Calculated properties

Compound; Space group; Theory; Remark; Result; measured
Mn4AlSnC2; P-6m2; r²SCAN; -; "hull distance 105 meV per atom; crystal binding energy relative to isolated atoms 4.41 eV per atom; Fermi-level density of states 0.51 per eV per atom; γ_band 9.60 mJ/(mol K²); crystal density 6.53 g/cc; E_form (SOC) -0.036 eV per atom"; -
HfFeGa5; P4/mmm; PBEsol+DMFT; -; Sommerfeld constant 7.448 mJ/(mol K²); -
FeN4; C2/m; r²SCAN; -; "hull distance 500 meV per atom; crystal binding energy relative to isolated atoms 4.33 eV per atom; Fermi-level density of states 0.08 per eV per atom; γ_band 0.95 mJ/(mol K²); crystal density 3.96 g/cc"; -
Mn4Ca2N2AsP; Amm2, no. 38; PBEsol+DMFT; not the ground state; Sommerfeld constant 82.54 mJ/(mol K²); -
PtTe; R-3m, no. 166; r²SCAN; -; "superconducting energy gap 0.034 meV; London penetration depth λ_L 40 nm; coherence length 3600 nm; electronic heat capacity coefficient renormalised by electron-phonon coupling 3.0 mJ/(K² mol of formula units); D(E_F) including both spins 0.45 per eV per atom; plasma frequency ω_p 5.9 eV"; Sommerfeld coefficient = 3 mJ/(mol K²) (from 0.63 to 2.3 K, from the heat capacity, on a single crystal)
Sn6YCa; P4/mmm, no. 123; r²SCAN; -; "hull distance 59 meV per atom; crystal binding energy relative to isolated atoms 3.61 eV per atom; Fermi-level density of states 0.39 per eV per atom; γ_band 7.36 mJ/(mol K²); crystal density 6.66 g/cc; E_form (SOC) -0.385 eV per atom"; -
Zr3PdS6; R-3, no. 148; r²SCAN; -; "hull distance 28 meV per atom; crystal binding energy relative to isolated atoms 5.48 eV per atom; Fermi-level density of states 0.12 per eV per atom; γ_band 2.9 mJ/(mol K²); crystal density 4.55 g/cc"; -
tetragonal ZrOS; P4/nmm; r²SCAN; -; "constant-volume heat capacity at 50 K 6.0 J/(mol K); constant-volume heat capacity at 100 K 24.0 J/(mol K); constant-volume heat capacity at 200 K 49.5 J/(mol K); constant-volume heat capacity at 298 K 60.9 J/(mol K); constant-volume heat capacity at 600 K 70.8 J/(mol K); constant-volume heat capacity at 1000 K 73.2 J/(mol K)"; -
CaCu5-type Cu5Yb; -; r²SCAN; -; "hull distance 0.0 meV per atom; crystal binding energy relative to isolated atoms 3.75 eV per atom; Fermi-level density of states 0.64 per eV per atom; γ_band 9.00 mJ/(mol K²); crystal density 9.39 g/cc; E_form (SOC) -0.176 eV per atom"; Cu5Yb (C15b (AuBe5 type), F-43m): Sommerfeld coefficient = 550.2 mJ/(mol K²)
TiAm2O3; Immm, no. 71; r2SCAN+U; -; "hull distance 38 meV per atom; Fermi-level density of states 0.25 per eV per atom; γ_band 3.48 mJ/(mol K²); crystal density 10.92 g/cc; E_form (SOC) -2.790 eV per atom"; -
Sc10Sb3As3; P-62m; r²SCAN; -; "hull distance 71 meV per atom; crystal binding energy relative to isolated atoms 4.59 eV per atom; Fermi-level density of states 0.59 per eV per atom; γ_band 22.4 mJ/(mol K²); crystal density 5.09 g/cc; E_form (SOC) -1.060 eV per atom"; -
AuIr2Hf; P4/mmm, no. 123; r²SCAN; -; "hull distance 93 meV per atom; crystal binding energy relative to isolated atoms 6.65 eV per atom; Fermi-level density of states 0.78 per eV per atom; γ_band 7.32 mJ/(mol K²); crystal density 19.73 g/cc; E_form (SOC) -0.654 eV per atom"; -
TiBaP2; P4/nmm, no. 129; PBEsol+DMFT; -; Sommerfeld constant 0.864 mJ/(mol K²); -
Fe2YGe2; I4/mmm, no. 139; PBEsol+DMFT; -; Sommerfeld constant 20.460 mJ/(mol K²); Sommerfeld coefficient = 100 mJ/(mol K²) (ThCr2Si2 type, heat capacity)
Pt2NdGe2; P4/nmm, no. 129; r²SCAN; 4f levels left out; "hull distance 11 meV per atom; Fermi-level density of states 0.49 per eV per atom; γ_band 5.75 mJ/(mol K²); crystal density 11.89 g/cc; E_form (SOC) -0.970 eV per atom"; -
Sc3AsS2; Immm; r²SCAN; -; "hull distance 7 meV per atom; crystal binding energy relative to isolated atoms 5.43 eV per atom; Fermi-level density of states 0.46 per eV per atom; γ_band 6.54 mJ/(mol K²); crystal density 4.07 g/cc"; -
Pt4Mg4La3; Immm, no. 71; r²SCAN; -; "hull distance 5 meV per atom; crystal binding energy relative to isolated atoms 4.72 eV per atom; Fermi-level density of states 0.54 per eV per atom; γ_band 13.9 mJ/(mol K²); crystal density 8.68 g/cc; E_form (SOC) -0.936 eV per atom"; -
Pt4Gd3; R-3, no. 148; r²SCAN; -; "hull distance 6 meV per atom; crystal binding energy relative to isolated atoms 6.20 eV per atom; Fermi-level density of states 0.36 per eV per atom; γ_band 5.88 mJ/(mol K²); crystal density 14.15 g/cc; E_form (SOC) -1.181 eV per atom"; -
W3O7(PO4); P212121; r²SCAN; -; "hull distance 0.0 meV per atom; crystal binding energy relative to isolated atoms 6.25 eV per atom; Fermi-level density of states 0.14 per eV per atom; γ_band 5.1 mJ/(mol K²); crystal density 6.07 g/cc; E_form (SOC) -2.335 eV per atom"; -
InRuLa; C2/m, no. 12; r²SCAN; -; "hull distance 71 meV per atom; crystal binding energy relative to isolated atoms 4.62 eV per atom; Fermi-level density of states 0.54 per eV per atom; γ_band 3.78 mJ/(mol K²); crystal density 8.29 g/cc"; -
Ga10IrLa2; I4/mmm, no. 139; r²SCAN; -; "hull distance 0.0 meV per atom; crystal binding energy relative to isolated atoms 3.93 eV per atom; Fermi-level density of states 0.29 per eV per atom; γ_band 8.8 mJ/(mol K²); crystal density 7.65 g/cc; E_form (SOC) -0.595 eV per atom"; -
Cu5LaSi3; Cmcm, no. 63; r²SCAN; -; "hull distance 50 meV per atom; crystal binding energy relative to isolated atoms 4.51 eV per atom; Fermi-level density of states 0.37 per eV per atom; γ_band 7.92 mJ/(mol K²); crystal density 6.58 g/cc"; -
Ir6MoTi; P-6m2, no. 187; r²SCAN; -; "hull distance 0.0 meV per atom; crystal binding energy relative to isolated atoms 7.22 eV per atom; Fermi-level density of states 0.44 per eV per atom; γ_band 8.24 mJ/(mol K²); crystal density 18.8 g/cc; E_form (SOC) -0.583 eV per atom"; -
Sr3In5; Cmcm; r²SCAN; -; "hull distance 3 meV per atom; crystal binding energy relative to isolated atoms 2.78 eV per atom; Fermi-level density of states 0.28 per eV per atom; γ_band 5.28 mJ/(mol K²); crystal density 5.54 g/cc"; -